Mn2TiO4 (spinel, Fd-3m, Z = 8) by measurement -> cell volume V 655.6 Å³, or 11.71 Å³ per atom
Ba2TiSi2O8 (P4bm, 26 atoms per cell, diffraction) by measurement -> cell volume V 420.5 Å³, or 16.17 Å³ per atom
MgO (NaCl type, Fm-3m, Z = 4) by measurement -> cell volume V 74.68 Å³, or 9.34 Å³ per atom
GdH5C4SN2O7 (P21/c, Z = 4, 293 K, diffraction) by measurement -> cell volume V 847.7 Å³, or 10.60 Å³ per atom
AsH6NO4 (I-42d, Z = 4, diffraction) by measurement -> cell volume V 457.7 Å³, or 9.53 Å³ per atom
Al2Pt (anti-CaF2 type, Fm-3m, 12 atoms per cell, powder XRD with LaB6 standard) by measurement -> cell volume V 206.6 Å³, or 17.22 Å³ per atom
CaCsFe4As4 (1144, P4/mmm, Z = 1) by measurement -> cell volume V 203.1 Å³, or 20.31 Å³ per atom
LiMnO2 (Pmmn, Z = 2, diffraction) by measurement -> cell volume V 73.81 Å³, or 9.23 Å³ per atom
Tl2Ba2Ca2Cu3O10 (tetragonal, I4/mmm, 38 atoms per cell) by measurement -> cell volume V 527.4 Å³, or 13.88 Å³ per atom
Mg3Al2(SiO4)3 (garnet, Ia-3d, 160 atoms per cell, synthetic, anhydrous) by measurement -> cell volume V 1503 Å³, or 9.39 Å³ per atom
SrBr2(H2O)6 (trigonal, P321, 21 atoms per cell) by measurement -> cell volume V 241.7 Å³, or 11.51 Å³ per atom
CrB6H16 (P-1, Z = 1, 193 K, diffraction) by measurement -> cell volume V 199.8 Å³, or 8.69 Å³ per atom
H3C5SBrN2 (P21/c, 48 atoms per cell, 100 K, diffraction) by measurement -> cell volume V 626.4 Å³, or 13.05 Å³ per atom
UAgP2H2CO8 (Pbca, Z = 8, 193 K, diffraction) by measurement -> cell volume V 1514 Å³, or 12.62 Å³ per atom
TbB4 (P4/mbm, Z = 4, 295 K, synchrotron powder XRD) by measurement -> cell volume V 204.2 Å³, or 10.21 Å³ per atom
NaYbO2 (α-NaFeO2 type, R-3m, hexagonal axes, 12 atoms per cell) by measurement -> cell volume V 160.7 Å³, or 13.39 Å³ per atom
Gd2TeI2 (R-3m, hexagonal axes, 15 atoms per cell, X-ray powder diffraction) by measurement -> cell volume V 513.9 Å³, or 34.26 Å³ per atom
N2S3Cl (Pbca, 48 atoms per cell, diffraction) by measurement -> cell volume V 933.2 Å³, or 19.44 Å³ per atom
PrSnPt (Pnma, Z = 4, powder X-ray diffraction) by measurement -> cell volume V 275.2 Å³, or 22.93 Å³ per atom
DyFe2Ge2 (I4/mmm, 10 atoms per cell, diffraction) by measurement -> cell volume V 163.6 Å³, or 16.36 Å³ per atom
CaLi2 (MgZn2 type (C14), P63/mmc, 12 atoms per cell) by measurement -> cell volume V 346.1 Å³, or 28.84 Å³ per atom
Ca4IrO6 (rhombohedral K4CdCl6-type, R-3c, hexagonal axes, 66 atoms per cell, single crystal, hexagonal setting, single-crystal X-ray diffraction) by measurement -> cell volume V 830.9 Å³, or 12.59 Å³ per atom
PtTe (R-3m, hexagonal axes, 12 atoms per cell, 295 K, powder X-ray diffraction) by measurement -> cell volume V 268.8 Å³, or 22.40 Å³ per atom
CoBr2 (CdI2 type (C6), P-3m1, Z = 1) by measurement -> cell volume V 72.68 Å³, or 24.23 Å³ per atom